According to r²SCAN, SnPdMg (Pnma) has a density of 6.57 g/cm³, an energy above competing phases of 36 meV/atom, a cohesive energy of 3.54 eV/atom and a states at Fermi level of 0.31 per eV per atom.
At the r²SCAN level, BaLiSb (F-43m) shows a density of 3.81 g/cm³, an energy above competing phases of 205 meV/atom and a cohesive energy of 3.00 eV/atom.
According to GGA-PBEsol, Sc2AlN3 (Immm) has a lowest optical phonon at the zone centre (negative if imaginary) of 134.8 cm⁻¹, a mean lattice thermal conductivity at 300 K of 12.73 W/(m K) and a mean lattice thermal conductivity at 300 K with a single isotope of each element of 12.73 W/(m K).
At the SevenNet-l3i5 (machine-learned potential) level, hcp Os shows a lowest optical phonon at the zone centre (negative if imaginary) of 118.2 cm⁻¹.
At the r²SCAN+D3(BJ)-ATM level, D022 Al3V (I4/mmm) (+1.5% uniaxial strain along [110]) shows a calculated band gap of 0.00 eV.
According to r²SCAN+rVV10, ZnCu2O3 (F222) has a density of 6.05 g/cm³ and a cohesive energy of 4.13 eV/atom.
At the LDA (VWN) level, marcasite-type FeSe2 (Pnnm) (-2% uniaxial strain along [001]) shows a calculated smallest direct gap of 0.770 eV.
At the HSE06@PBE level, antifluorite Li2O shows a calculated band gap of 6.68 eV. Measurements on it find a band gap of 8.0 eV.
According to r²SCAN, CoBeB (P-62m) (remark: the magnetic order is undecided) has a size of the spin polarisation at Fermi level of 14 %.
According to r²SCAN, Nb3LaO6 (P-62m) has a net moment of 0.00 μB/atom.
According to r²SCAN+rVV10, GaRhNbLi (F-43m) has a lowest optical vibration at Γ of 193 cm⁻¹ and a highest vibration at Γ, with the longitudinal shift of 444 cm⁻¹.
According to r²SCAN+rVV10, Tl4I4O3 (Cm) has a lowest optical vibration at Γ of -13 cm⁻¹ and a highest vibration at Γ, with the longitudinal shift of 770 cm⁻¹.
At the r²SCAN level, Li2AgCd (Fm-3m) shows a volume of 16.5 Å³/atom.
According to r²SCAN+rVV10, P4O7S (P1) has a calculated band gap of 4.86 eV.
According to r²SCAN+rVV10, Be2CaSi2 (I4/mmm) has a calculated band gap of 0.00 eV.
According to GW (G0W0@PBE), GaIn2N3 (P-3m1) has a calculated band gap of 0.95 eV.
At the AM05 level, cubic Li2S (+2.4% biaxial strain in the (111) plane, other dimensions held) shows a calculated smallest direct gap of 3.966 eV.
At the r²SCAN level, Cs6LaScAs4O16 (C2/m) shows an energy above competing phases of 8 meV/atom.
At the r²SCAN level, baddeleyite-type NbON (P2_1/c) shows a volume of 10.7 Å³/atom. Experimentally, NbON (P21/c) has a volume of 10.65 Å³/atom (diffraction).
According to r²SCAN, Bi2MgO6Te (R3) (remark: without LO-TO splitting) has a top optical phonon of 761 cm-1.
At the the study of a defect (r²SCAN, against HSE06's band edges) level, a N substitutional on O (N_{O}) in scheelite-type V2ThPbO8 (I-4) shows a defect's formation energy in mid-gap, under the growth that favours it of 2.89 eV, a peak energy of the acceptor's emission of 1.39 eV and a defect's classical barrier to capture of 0.55 eV.
At the r²SCAN+rVV10 level, Nb4Ti3C (C2/m) shows a density of 6.88 g/cm³, a cohesive energy of 6.41 eV/atom and a states at Fermi level of 1.10 per eV per atom.
According to GGA-PBEsol, Ti (P6/mmm) (at 12 GPa) has a calculated band gap of 0.00 eV. When Ti (hexagonal) at ambient pressure is measured, the band gap is 0 eV (a metal, no gap).
At the r²SCAN level, CrK2O2 (Immm) shows an energy of formation of -1.56 eV/atom.
At the r²SCAN level, o-RuMoP shows a largest atomic moment of 0.49 μB, a magnetisation of 0.00 T, a size of the spin polarisation at Fermi level of 0.0 % and a lead of parallel spins over the best other order of -8 meV per magnetic atom.
At the HSE level, CuAc3GeO7 (P6_3) shows a calculated least direct gap of 2.92 eV.
At the revTPSS level, BN (F-43m) (-3% biaxial strain in the (001) plane) shows a volume of 5.7 Å³/atom. When unstrained BN (F-43m) is measured, the volume is 5.91 Å³/atom (diffraction).
According to r²SCANh, LiLaOSe (P4/nmm) has a volume of 19.0 Å³/atom.
At the r²SCAN+rVV10 level, NaOH·H2O (P2) shows a calculated least direct gap of 4.48 eV.
At the GGA-PBE level, HfTl4S4 (Cc) shows a density of 6.36 g/cm³, an energy above competing phases of 36 meV/atom and a cohesive energy of 3.73 eV/atom.
According to PBEsol, Si: silicon with 1 Cu, 1 Si and 2 H added, in charge state +1, structure d75f46 has an energy from the start of -0.52 eV.
At the PET-OMat-S (machine-learned potential) level, 6H-SiC (+3% uniaxial strain along [0001], other dimensions held) shows an energy relative to the unstrained cell of 14.72 meV/atom and a uniaxial stress, positive in tension of 14.57 GPa.